{"formula": "Ru4C", "sg": "P-3m1", "xc": "r2SCAN", "volume [Å³ per atom]": 12.0}
{"formula": "C₉H₈MnO₈", "sg": "P1̄", "xc": "r²SCAN+rVV10", "bulk over shear modulus": 2.20, "longitudinal sound speed [km/s]": 5.23, "transverse sound speed [km/s]": 2.78, "mean sound speed [km/s]": 3.11, "Debye temperature [K]": 444, "minimum lattice thermal conductivity [W/(m K)]": 1.4}
{"formula": "MnSe", "sg": "P63mc", "case": "(11-20) surface", "xc": "r2SCAN", "surface energy [J/m²]": 0.47}
{"formula": "tetragonal La₂O₂Te(103)/tetragonal CdZnTe₂(112) [zincblende (110)] interface", "xc": "r²SCAN+rVV10", "work of separation [J/m²]": 0.60, "shortest distance across [Å]": 2.00, "interface dipole [eV]": -1.29}
{"formula": "bixbyite In2O3", "sg": "Ia-3", "case": "Zr on In's site next to a vacancy of In", "xc": "HSE06", "remark": "the host may rearrange around Zr_In–v_In(+1)", "metastable transition level above valence band (+1/0) [eV]": 1.88, "metastable transition level below conduction band (+1/0) [eV]": 0.73}
{"formula": "SrSi2-type barium disilicide", "case": "pressure: 3 GPa", "expt.": "BaSi2 (Pnma): smallest direct gap = 1.39 eV (film, 500 nm, 295 K, direct absorption edge from photocurrent spectrum)", "xc": "HSE06", "theoretical smallest direct gap [eV]": 0.360}
{"formula": "cubic Laves phase EuIr₂", "xc": "PBEsol", "electron phonon coupling lambda (carriers by spin, minority)": 0.56, "transport electron phonon coupling (carriers by spin, minority)": 0.59}
{"formula": "AgCuGa₂Se₄", "sg": "I4̄", "xc": "r2SCAN", "Frohlich mass (hole) [m_e]": 0.47, "Frohlich mass (electron) [m_e]": 0.082}
{"formula": "PdIn₃", "sg": "Pnma", "xc": "r2SCAN", "electrons per atom (filled shells, Pd 4d)": 9.3, "band centre from the Fermi level (filled shells, Pd 4d) [eV]": -3.69, "electrons per atom (filled shells, In 5s)": 1.1, "band centre from the Fermi level (filled shells, In 5s) [eV]": -5.49, "electrons per atom (filled shells, In 5p)": 1.9, "band centre from the Fermi level (filled shells, In 5p) [eV]": -3.66}
{"formula": "cubic BaMoO₃", "expt.": "formation enthalpy = -1234 kJ/mol", "xc": "r2SCAN", "energy of formation [eV per atom]": -2.65}
{"formula": "Y₂InGa₂", "sg": "P4/mbm", "xc": "r2SCAN", "states at the Fermi level [per eV per atom]": 0.58}
{"formula": "BaV3Au", "sg": "C2/m", "xc": "r2SCAN", "density [g/cm³]": 7.41, "energy above competing phases [meV/atom]": 86, "cohesive energy [eV/atom]": 4.12, "states at Fermi level [per eV per atom]": 0.90}
{"formula": "RuCoNi₂Si₈", "sg": "R3̄m", "case": "pressure: 9 GPa", "xc": "PBEsol", "density of states within about 0.4 eV of the Fermi level [states/eV per atom]": 0.248}
{"formula": "CuGa₃P₂Te₂", "sg": "P4̄m2", "xc": "PET-MAD-S 1.6 (machine-learned potential)", "lowest optical phonon at the zone centre (negative if imaginary) [cm⁻¹]": 56.35, "mean lattice thermal conductivity at 300 K [W/(m K)]": 11.88, "lattice thermal conductivity across the c axis at 300 K [W/(m K)]": 13.40, "lattice thermal conductivity along the c axis at 300 K [W/(m K)]": 8.847, "mean lattice thermal conductivity at 300 K with a single isotope of each element [W/(m K)]": 12.29}
{"formula": "HgGa₂S₂", "sg": "P3̄m1", "xc": "r²SCAN+rVV10", "volume [Å³ per atom]": 22.4}
{"formula": "CdS(0001̄) with a Cd overlayer", "xc": "r²SCAN with HSE06 band edges", "remark": "this method failed a lab check: a barrier's change between two contacts on one III–V crystal; this method failed a lab check: a barrier's change between two nitrides or other such compounds on Si or Ge", "electron barrier [eV]": 0.43, "hole barrier [eV]": 1.73}